compound & space group & system & theory & remark & result & experimental value \\
\hline
hexagonal PrRe$_{2}$ & P6$_{3}$/mmc & - & r²SCAN & - & enthalpy of formation 0.09 eV/atom & - \\
orthorhombic WAs & Cmcm & - & GGA-PBEsol & - & enthalpy of formation 0.11 eV/atom & - \\
GaAl3N4 & Cm & (001) surface, ending in Al over N and N and, on the other side, ending in Ga over N & r²SCAN & - & averaged surface energy E$_{surf}$ 3.22 J/m^2; half the trace of the mean surface stress tensor (tensile positive) -0.3 N/m & - \\
Y2SnTe4 & C2/m & - & r2SCAN+rVV10 & - & stiffness matrix element C$_{44}$ 18.9 GPa; stiffness matrix element C$_{55}$ 18.5 GPa; stiffness matrix element C$_{66}$ 19.5 GPa; stiffness matrix element C$_{15}$ -3.4 GPa; stiffness matrix element C$_{25}$ -0.9 GPa; stiffness matrix element C$_{35}$ 1.5 GPa & - \\
(1 1 0) monoclinic Ni$_{5}$O$_{4}$(AsO$_{4}$)$_{2}$ surface & C2/m & top layer a half-occupied layer of Ni, then O & r²SCAN & - & work function φ 6.38 eV & - \\
matlockite-type CaHCl & - & - & r²SCAN & - & Ca root mean square displacement (1D RMSD) at 0 K 0.052 Å; H root mean square displacement (1D RMSD) at 0 K 0.136 Å; Cl root mean square displacement (1D RMSD) at 0 K 0.057 Å & - \\
tetragonal AgCu$_{2}$SbS$_{4}$ & I$\bar{4}$2m & Va$_\text{S}$, growth conditions giving the lowest defect formation energy & r2SCAN with HSE06 band edges & further charges may be stable & formation energy (E$_{F}$ = E$_{g}$/2) 0.65 eV & - \\
Ba4AgCuO6 & Cmcm & - & r²SCAN & - & electron effective mass along the a axis 2.5 m0; effective mass of electrons along the crystallographic b axis 7.3 m0; conduction-band effective mass along c 7.4 m0 & - \\
La3Sb2Se & P-3m1 & - & r2SCAN+rVV10 & - & enthalpy of formation -1.78 eV/atom & - \\
silicon boron oxynitride glass (B/(Si+B) = 0.08, N/(N+O) = 0.07) & - & - & r2SCAN+rVV10 & a learned potential made the glass & material density 2.207 g/cm^3; modulus of elasticity 69.993 GPa; average cation coordination number 3.918; average bond length 1.619 Å; ΔE$_{form}$ -2.758 eV/atom & - \\
orthorhombic Li$_{8}$SnPbO$_{8}$ & Amm2 & - & MS0 & - & hole conductivity effective mass (directional harmonic mean) 2.220 m0 & - \\
orthorhombic MgZn$_{2}$S$_{3}$ & Imm2 & F$_\text{S}$, 2b position, fractional coordinates 0, 0.5, 0.23 & HSE06 & - & (+1/−1) level relative to the valence band maximum 2.89 eV; (+1/−1) level's depth below the conduction band minimum 0.80 eV & - \\
As$_{0.75}$Ga$_{1.25}$O$_{3}$ & C2/m & random mixed crystal & r²SCAN & The cell didn't keep the structure that is given, since its atoms moved up to 1.5 Å from their sites, so its values are those of a distorted form & volume 12.2 Å^3/atom & - \\
SiGe & R3 & neutral Ge vacancy (next to 2 Ge and 2 Si), 32-atom cell, Ge-rich & HSE06 & doubtful: it includes the strain energy of another functional's geometry & formation energy E$_{f}$ 2.14 eV & - \\
ferroelectric orthorhombic HfO$_{2}$ & - & Va$_\text{Hf}$ & HSE06 & - & (−2/−4) level relative to the valence band maximum 1.97 eV; (−2/−4) level's depth below the conduction band minimum 4.12 eV & - \\
hexagonal ErPdIn & P$\bar{6}$2m & - & r²SCAN & - & stiffness matrix element C$_{11}$ 142 GPa; stiffness matrix element C$_{12}$ 85.5 GPa; stiffness matrix element C$_{13}$ 83.7 GPa; stiffness matrix element C$_{33}$ 114 GPa; stiffness matrix element C$_{44}$ 46.8 GPa & - \\
rhombohedral Rh$_{4}$Bi$_{4}$Se$_{3}$S & R3 & - & GW (G0W0 from PBEsol) & - & computed band gap 0.66 eV & - \\
BeAg₂GeTe₃Se & P1, triclinic & (001)-plane biaxial strain: +1.5% & mTASK & - & computed minimum direct band gap 1.282 eV & - \\
monoclinic K$_{2}$Ti$_{2}$O$_{5}$ & C2/m & - & r²SCAN & has imaginary modes; without LO-TO splitting & highest-frequency Γ mode without LO–TO splitting 907 cm-1 & - \\
cubic HfPdCuZn & F$\bar{4}$3m & - & r²SCAN & - & bare intraband plasma frequency ħω_p 5.04 eV; ħω of the lowest plasmon 13.50 eV; localized surface plasmon resonance quality factor −ε$_{1}$/ε$_{2}$ at 633 nm 0.74; percentage of solar radiation absorbed by an opaque slab 40 %; VLT (10 nm film) 53 %; average interband ε₂ between 800 and 2500 nm 40 & - \\
Ca4BiSbO & I4mm & - & r2SCAN+rVV10 & - & d$_{NN}$(Ca–O) 2.35 Å; d$_{NN}$(Ca–Sb) 3.14 Å; d$_{NN}$(Ca–Bi) 3.25 Å & - \\
hexagonal Sr$_{2}$ZnGe$_{2}$Si & P6$_{3}$/mmc & - & r²SCAN & - & d$_{NN}$(Zn–Si) 2.44 Å; Ge–Ge nearest-neighbor distance 2.62 Å; d$_{NN}$(Sr–Ge) 3.18 Å & - \\
monoclinic RuSe$_{2}$ & C2/m & - & HSE06+D3(BJ) & - & volume 18.5 Å^3/atom & RuSe2 (Pa-3): volume 17.42 Å³/atom (diffraction) \\
orthorhombic LaNiSnSi & Cmcm & - & r²SCAN & - & density of states at the Fermi energy including spin-orbit interaction 0.41 per eV per atom & - \\
tetragonal TiRh$_{6}$Ge & P4/mmm & - & r²SCAN & - & Ti 3d orbital occupancy per atom 2.7; band center ε_3d − E$_{F}$ of occupied Ti states -2.41 eV; Rh 4d orbital occupancy per atom 8.2; band center ε_4d − E$_{F}$ of occupied Rh states -2.81 eV; Ge 4s orbital occupancy per atom 1.5; band center ε_4s − E$_{F}$ of occupied Ge states -9.11 eV & - \\
(NH4)4Rh(NO3)Cl6 & R32 & - & r2SCAN+rVV10 shifted to the HSE06 gap & - & long-wavelength refractive index 1.79; optical permittivity ε$_{opt}$ 3.20; n at 589 nm 1.83; Δn(λ → ∞) 0.061; double refraction for 589 nm light 0.066; Abbe number (ν$_{d}$) 25 & - \\
monoclinic TeAt$_{3}$ & C2/m & - & HSE06 & - & computed band gap 1.41 eV & - \\
tetragonal ScZnIn$_{2}$ & P4/mmm & In(3d5/2) photoemission peak & HSE06 & - & E$_{B}$ referred to the Fermi level 441.27 eV & - \\
As$_{0.11}$Sb$_{0.42}$Se$_{0.47}$ glass & - & - & r2SCAN+rVV10 & a learned potential made the glass; this method failed its lab check; its conductivities tend to be low & Allen–Feldman κ at 600 K 0.175 W/mK & - \\
In3GaPSb3 & Amm2 & - & GGA-PBEsol & - & speed of sound (shear waves, polycrystal) 1.987 km s⁻¹; Θ$_{D}$ (elastic) 211.0 K & - \\
α-KrF$_{2}$ & - & pressurized to 2 GPa & rev-vdW-DF2 & doubtful & hole conductivity effective mass (directional harmonic mean) 2.631 m0 & - \\
rhombohedral PaOTeBr & R3m & - & r2SCAN+rVV10 & - & valence-band hole effective mass within the ab plane 1.0 m0; hole eff. mass (c direction) 6.6 m0 & - \\